According to r2SCAN with spin–orbit coupling, GaTiSe3 (Pnma) has a magnetic anisotropy constant of 0.046 MJ/m³ and a magnetic anisotropy energy of 0.035 meV per magnetic atom.

At the r2SCAN+U level, O3-LiCrO2 shows a mean electron effective mass of 4.00 m_e.

According to r2SCAN with spin–orbit coupling, C10H23NOZn (P-1) has a valence spin splitting of 0.00 meV, a valence spin splitting coefficient α of 0.00 eV Å, a conduction spin splitting of 0.00 meV and a conduction spin splitting coefficient α of 0.00 eV Å.

According to PBEsol+DMFT, the SrRhGa(100) surface (P4/nmm) (4.4 Å thick film) has a largest lasting moment of a d shell in the paramagnet of 0.056 μB, a largest instantaneous moment of a d shell of 1.065 μB and a mass enhancement of the quasiparticles of 1.048.

At the r2SCAN level, TaCo4Au (F-43m) shows a wavelength (dip in reflectance) of 480 nm and a reflectance (dip in reflectance) of 54 %.

According to HSE06, NdBiO4 (C2/c) (remark: 4f levels left out) has a computed least direct gap of 2.38 eV.

According to r2SCAN+rVV10, AuF (Pnma) (calculated at 600 K) has a lattice thermal conductivity (a) of 1.3 W/(m K), a lattice thermal conductivity (b) of 9.6 W/(m K) and a lattice thermal conductivity (c) of 0.93 W/(m K).

At the r2SCAN level, LiHgGaF6 (P-31c) shows an energy above hull of 0.0 meV/atom, a cohesive energy of 3.68 eV/atom, a density of 5.88 g/cm³ and a formation energy with spin-orbit coupling of -2.544 eV/atom.

According to HSE06, Sr2ScZrO6 (P2_1/c) has a sizes of the largest moments within atomic spheres (O) of 0.24 μB.

At the PBE+D3 level, Ba2BiInS5 (Cmc2_1) shows a volume of 26.8 Å³/atom. Experiment gives it a volume of 27.36 Å³/atom (293 K, diffraction).

According to r2SCAN+U+rVV10, V(SO4)2 (C2/m) has a mean Bader charge (V) of 2.26 e, a mean Bader charge (S) of 4.01 e and a mean Bader charge (O) of -1.28 e.

At the r2SCAN+rVV10 level, monolayer α-In2Se3 (octahedral In down) on Os(0001) (remark: the sheet didn't stay whole) shows a unrelaxed work of separation of 2.359 J/m², a spacing of 2.207 Å, a work function of the contact of 5.511 eV and a change of vacuum level on adding the sheet of -1.270 eV.

According to HSE06, K2Mg2SbBi (P4mm) has a formation energy of -0.63 eV/atom.

At the PBE0 level, the complex formed by a zinc dopant on an aluminum site and copper at an interstitial site (Zn_{Al}–Cu_{i}) in corundum (Al2O3) (remark: Zn_Al–Cu_i can rearrange into a lower defect) shows a binding energy (positive if they attract) (Zn_Al(-1) + Cu_i(+2) → Zn_Al–Cu_i(+1)) of 1.14 eV and a binding energy (positive if they attract) (Zn_Al(-1) + Cu_i(+1) → Zn_Al–Cu_i(0)) of 0.76 eV.

At the r2SCAN level, HfFe4P2 (P4_2/mnm) shows a computed band gap of 0.00 eV.

According to r2SCAN, InGa3Sb3As (Pmm2) (-0.75% [100] uniaxial strain) (remark: without LO-TO splitting) has a highest zone-center phonon frequency of 238 cm-1.